| Crystal | Symmetry | Case | Functional | Remark | Calculated E_g [eV] | measured |
|---|---|---|---|---|---|---|
| strontium carbide (SrC3) | C2/m | - | r²SCAN+rVV10 | - | 0.0 | - |
| SrFeSi2O6 | I4/m | - | r²SCAN+U | - | 3.6 | - |
| cesium copper zirconium sulfide (CsCuZrS3) | Cmcm | - | RPBE | - | 0.7 | band gap 1.42 eV (diffuse reflectance) |
| V4Ga2CN | P-3m1 | - | WC | - | 0.0 | - |
| intermetallic Ti3CuGa3 | C2/m | - | DFT (r2SCAN) | - | 0.0 | - |
| strontium gallium nitride (Sr3Ga3N5) | P-1 | - | hybrid DFT (HSE06) | - | 2.6 | - |
| Pd7Pt3Cu2 | P2/m | - | DFT (r2SCAN) | - | 0.0 | - |
| yttrium nitride (YN) | P63/mmc | - | DFT (r2SCAN) | - | 1.1 | YN (Fm-3m): band gap 1.5 eV |
| PuGeOSe2 | P21/m | - | hybrid DFT (HSE06) | - | 0.0 | - |
| normal spinel MgAl2O4 | - | at the r²SCAN equilibrium geometry | DD-r²SCANH | - | 9.3 | - |
| sodium calcium yttrium telluride (Na3CaY3Te7) | R3m | - | hybrid DFT (HSE06) | - | 1.0 | - |
| C12H14I2N2Zn | C2/c | - | r²SCAN+rVV10 | - | 4.1 | - |
| hexagonal GeSb4Te7 | P-3m1 | - | hybrid DFT (HSE06) | - | 0.6 | GeSb4Te7 (amorphous): optical gap 0.5 eV (film, optical transmission) |
| C11H12Cl2N6O | P-1 | - | hybrid DFT (HSE06) | - | 4.0 | - |
| silver tantalum sulfide (AgTaS3) | Cmcm | - | hybrid DFT (HSE06) | doubtful | 0.4 | - |
| intermetallic NbNiPd | I4mm | - | hybrid DFT (HSE06) | - | 0.0 | - |